First-principles data

When Fe<sub>10</sub>Al<sub>6</sub>B (space group P-31m) is calculated with r²SCAN, the mean Bader basin volume (Fe) is 15.2 Å³, the mean Bader basin volume (Al) is 7.7 Å³ and the mean Bader basin volume (B) is 9.8 Å³.
When Zr<sub>6</sub>MoAu (space group I4/mmm) is calculated with r²SCAN, the nearest neighbours (Zr–Au) is 2.91 Å, the nearest neighbours (Zr–Mo) is 2.91 Å and the nearest neighbours (Zr–Zr) is 3.09 Å.
When benitoite (BaTiSi<sub>3</sub>O<sub>9</sub>) is calculated with MS2, the bulk modulus is 118 GPa. As measured, BaTiSi3O9 (P-6c2) has a bulk modulus of 117.9 GPa (benitoite, low-pressure hexagonal, single crystal, single-crystal X-ray diffraction compression).
When ScB<sub>2</sub> (10-11) on rhombohedral Ga<sub>2</sub>O<sub>3</sub> (10-11), coincidence cell 3 is calculated with r2SCAN+rVV10 with HSE06 band edges (remark: this method failed a lab check: a barrier's change between two metals on one substrate), the electron barrier is -0.0491 eV and the hole barrier is 4.68 eV.